Ti2B3 (space group C2/c), Al substituting for B (site 3 of 3), 1 in 30 by r²SCAN -> cell parameter a 3.255 Å, lattice parameter b 19.17 Å, cell length c 3.061 Å, average bond length at the dopant site (2 nearest neighbors) 2.034 Å, volumetric strain based on volume per atom 2.408 %
beryllium oxide (space group F$\bar{4}$3m) by r2SCAN+D3(BJ) -> mean atomic volume 6.9 Å³ per atom [measured: BeO (P63mc): volume = 6.90 Å³/atom (diffraction)]
YPdP (space group P6$_3$/mmc) by r²SCAN -> elastic stiffness constant C$_{11}$ 226 GPa, elastic stiffness constant C$_{12}$ 118 GPa, elastic stiffness constant C$_{13}$ 76.9 GPa, elastic stiffness constant C$_{33}$ 149 GPa, elastic stiffness constant C$_{44}$ 44.1 GPa
BiFeCr$_2$O$_8$ (space group C2/m) by HSE06 -> largest absolute integrated magnetization in any Fe atomic sphere 4.01 μB, largest absolute integrated magnetization in any Cr atomic sphere 1.71 μB, largest absolute integrated magnetization in any O atomic sphere 0.20 μB
RbK2TbV2O8 (space group P-3m1, #164) by r2SCAN+rVV10 -> calculated density 3.99 g cm⁻³, formation energy ΔE$_{cp}$ relative to the most competing phases 2 meV atom⁻¹
ilmenite sodium antimonate (space group R$\bar{3}$) by r2SCAN shifted to the HSE06 gap -> zero-frequency electronic refractive index 1.75, electronic part of the relative permittivity (ε$_{el}$) 3.08, real refractive index (589 nm) 1.78, optical birefringence (λ → ∞) 0.055, 589 nm birefringence 0.060, Abbe no. 42 [measured: refractive index = 1.75 (powder, commercial grade, about 95% pure), size of the birefringence = 0.21 (at 589 nm, optically negative, rotary compensator)]
C$_3$H$_{10}$CdCl$_3$N (space group Pnma) by r2SCAN+rVV10 -> 2p orbital population per N atom (occupied states) 2.9, occupied N 2p band center relative to the valence band maximum -5.98 eV, 1s orbital population per H atom (occupied states) 0.6, occupied H 1s band center relative to the valence band maximum -4.49 eV, 4d orbital population per Cd atom (occupied states) 10, occupied Cd 4d band center relative to the valence band maximum -6.26 eV
dicyanogen (space group Pbca) by diffusion Monte Carlo on cohesion (with LDA's fixed nodes, against r2SCAN) -> ΔE$_{coh}$ (DMC − DFT) 0.03 eV/atom
BaMg3Au (space group P21/m) by r²SCAN -> unscreened Drude plasma energy 3.79 eV, smallest principal value of unscreened ħω_p 3.56 eV, lowest volume plasmon energy E$_p$ 8.93 eV, Q$_{LSP}$ (−ε′/ε″) at 633 nm 0.89, solar absorptance of an opaque sample 29 %, visible transmittance T$_{vis}$ at a film thickness of 10 nm 31 %
CoAuZn6 (space group No. 123) by r²SCAN -> DOS at the Fermi level (SOC included) 0.24 per eV per atom
Zr$_2$N (space group P$\bar{3}$m1) by r²SCAN (remark: metallic, and in good metals electrons carry most of the heat) -> Pugh's ratio B/G 2.20, longitudinal sound velocity v$_L$ 6.20 km s⁻¹, transverse speed of sound 3.30 km s⁻¹, mean sound velocity v$_m$ 3.69 km s⁻¹, Debye temperature 433 K, minimum phonon thermal conductivity 1.1 W/(m·K)
Ti$_2$TaVC$_4$ (space group P2/m) by r²SCAN -> V–C nearest-neighbor distance 2.14 Å, Ti–C nearest-neighbor distance 2.15 Å, Ta–C nearest-neighbor distance 2.17 Å
Ti$_2$VCl$_6$ (space group C2/m) by r2SCAN+U+rVV10 -> energy above the convex hull 1 meV atom⁻¹, calculated density 2.95 g cm⁻³
Bi3O2S3 (space group I4/mmm) by r2SCAN + SOC (remark: The undoped crystal's own electrons and holes change the coefficient by 10 μV/K or more up to 10¹⁹ per cm³ at 300 K, up to 10²⁰ at 600 K and up to 10²¹ at 900 K, and the second set's often at heavier doping and lower temperature too. Those values, of which some even have their sign reversed, hang on the gap, and on giving electrons and holes the same relaxation time. r2SCAN usually makes a gap too narrow. HSE06 gives these bands a gap of 0.36 eV) -> undoped Seebeck coefficient at 300 K -182 uV/K, undoped Seebeck coefficient at 600 K -104 uV/K, undoped Seebeck coefficient at 900 K -80 uV/K
Ge$_7$Se (space group P2/m), temperature: 300 by r²SCAN -> four-phonon scattering rate of heat-carrying phonons normalized to their total rate at 300 K (Boltzmann equation, r2SCAN functional) 12.9 %, phonon MFP at 50% of cumulative κ$_L$ at 300 K from the Boltzmann transport equation with r2SCAN 63.6 nm
Hf$_2$MnRh (space group P4/mmm) by r²SCAN -> wavenumber of the lowest-lying optical phonon at the Brillouin zone centre (negative if imaginary) 85.52 cm-1